| formula | symmetry | system | method | result | experiment |
|---|---|---|---|---|---|
| Sn3STe2 | P-3m1 | - | revTPSS | volume 28.9 Å³/atom | - |
| YCoSi2 | Cmcm, orthorhombic | - | r2SCAN+rVV10 | density 5.30 g/cm³; energy above competing phases -3 meV/atom; cohesive energy 5.51 eV/atom; states at Fermi level 0.44 per eV per atom | - |
| Mn3Ge | P6_3/mmc, hexagonal | - | PBE | density 8.12 g/cm³; energy above competing phases 14 meV/atom; cohesive energy 3.94 eV/atom; states at Fermi level 0.68 per eV per atom | - |
| beryllium-doped BP with a dopant concentration of 10^19.05 cm⁻³, grown at 1100 °C and anion share 1 | - | - | VASP (PBEsol with hybrid band edges) | log10 of the holes per cm³ 18.82; acceptor level 0.0792 eV; log10 of the solubility per cm³ 18.29; supersaturation 0.404 eV | - |
| LuSCl | P4_2/mmc, tetragonal | - | r2SCAN+rVV10 | formation energy -2.46 eV/atom | - |
| Ti2RuAl | P4/mmm, tetragonal | - | LDA | density of states within about 0.2 eV of the Fermi level 0.955 states/eV per atom; mean Fermi velocity 2.448 10⁵ m/s | - |
| Mn2PtVO6 | R3, rhombohedral | - | r2SCAN+rVV10 | net magnetic moment 0.00 μB/atom | - |
| johachidolite CaAlB3O7 | - | - | r2SCAN | net magnetic moment 0.00 μB/atom | - |
| HoAl2 | Fd-3m | element: Al | r2SCAN, harmonic | lowest optical phonon at Γ (negative if imaginary) by r2SCAN 119 cm⁻¹; highest phonon at Γ without the LO shift by r2SCAN 405 cm⁻¹; lowest phonon among the waves that double the cell (negative if imaginary) by r2SCAN 86 cm⁻¹; most imaginary phonon (negative, or 0 if there is none) by r2SCAN 0 cm⁻¹; top of the phonon spectrum by r2SCAN 405 cm⁻¹; mean phonon frequency by r2SCAN 200 cm⁻¹ | - |
| NbO2F | Cc | - | r2SCAN | electronic permittivity 4.59 | - |
| Li2CN2 (dilithium cyanamide) | I4/mmm, tetragonal | - | PET-OMat-S (machine-learned potential) | volume 11.9 Å³/atom | volume = 11.78 Å³/atom (diffraction) |
| rock salt tantalum(IV) carbide | Fm-3m, cubic | biaxial ε_∥ = +0.8%, (001) plane | MACE-MPA-0 (machine-learned potential) | volume 11.3 Å³/atom | unstrained TaC (Fm-3m): volume = 11.04 Å³/atom (diffraction) |